rhombohedral Li₂Ta₂TeO₉ in R3c, #161 | HSE06 | energy of formation -2.2 eV per atom
monoclinic PbCd₃S₄ in Cm, #8 | PET-OMAD-S (machine-learned potential) | energy of formation -0.5 eV per atom
triclinic WCu in P-1, #2 | r²SCAN | energy of formation 0.4 eV per atom
monoclinic TiRuO₄ in P2/c, #13 | r²SCAN | energy of formation -2.2 eV per atom
rhombohedral perovskite CsGeBr₃ | LAK | energy of formation -1.2 eV per atom
tetragonal Cs₅P₅Se₁₂ in P-4, #81 | PBEsol | energy of formation -0.6 eV per atom
tetragonal Cr₆B in P4/mmm, #123 | r²SCAN | energy of formation 0.1 eV per atom
tetragonal Rb₂Cs₂OBr₂ in I4/mmm, #139 | vdW-DF2 | energy of formation -1.7 eV per atom
Ni2FeGe in P21/m | r²SCAN | energy of formation -0.1 eV per atom [expt.: Ni2FeGe (alloy, Pm-3m): formation enthalpy = -103.2 kJ/mol, or -0.2674 eV/atom (high-temperature direct reaction calorimetry)]
hexagonal KAg₂Au₃ in P6/mmm, #191 | r²SCAN | energy of formation -0.2 eV per atom
rhombohedral ordered Ga₀.₄Al₀.₆P in R3m, #160 | PBEsol | energy of formation -0.5 eV per atom
orthorhombic ordered Ba₂Sb₀.₇₅As₀.₂₅ in Amm2, #38 | r²SCAN+SOC | energy of formation -1.1 eV per atom
low-temperature triclinic IrTe₂ | r²SCAN+rVV10 | energy of formation -0.3 eV per atom
orthorhombic Fe₄Zn₃GaAl₄ in Imm2, #44 | r²SCAN | energy of formation 0.0 eV per atom
monoclinic KNa₃Pa₂S₆ in C2/m, #12 | r²SCAN | energy of formation -1.7 eV per atom
TaNi2Sb2 in Pnma | r²SCAN+rVV10 | energy of formation -0.2 eV per atom
orthorhombic La₆PtIn₃ in Pnnm, #58 | r²SCAN | energy of formation -0.6 eV per atom
Ca2ScBiO6 in R-3 | MACE-MPA-0 (machine-learned potential) | energy of formation -2.6 eV per atom
chalcopyrite BeGeN₂ | HSE06 | energy of formation -0.7 eV per atom
NbFe6Ge4Si2 in P6/mmm | LDA (remark: doubtful: it includes the strain energy of another functional's geometry) | energy of formation -0.4 eV per atom
orthorhombic In₃AlAs₂Sb₂ in Pmm2, #25 | HSE06 (remark: doubtful: it includes the strain energy of another functional's geometry) | energy of formation -0.3 eV per atom
monoclinic LiAgBr₃ in Cc, #9 | r²SCAN+rVV10 | energy of formation -0.8 eV per atom
tetragonal CoNiHg₂ in P4/mmm, #123 | PBEsol (remark: not the ground state; doubtful: it relaxed to a cell whose proportions differ from the given one's by over 8%) | energy of formation 0.3 eV per atom
tetragonal Nd₄GeTe₃ in I4/mmm, #139 | r²SCAN | energy of formation -1.6 eV per atom
tetragonal LaRuGe in P4/nmm, #129 | r²SCAN+rVV10 | energy of formation -0.7 eV per atom
Ga8Al2N4As3P3 in Pm | PBEsol | energy of formation -0.2 eV per atom
rhombohedral Ni₈Sb₁₁Te₅ in R3, #146 | r²SCAN | energy of formation -0.2 eV per atom
tetragonal Nb₂MoRu in P4/mmm, #123 | PBEsol | energy of formation -0.2 eV per atom
monoclinic C₆H₉GaF₃NO in P2₁/c, #14 | HSE06+D3(BJ) | energy of formation -0.7 eV per atom
tetragonal ZnGaAl₅ in P4/mmm, #123 | r²SCAN | energy of formation 0.1 eV per atom
triclinic AuInTe₂ in P1, #1 | PBEsol | energy of formation -0.1 eV per atom
tetragonal V₃Ge₂ in P4/mbm, #127, NM calculation | r²SCAN | energy of formation -0.3 eV per atom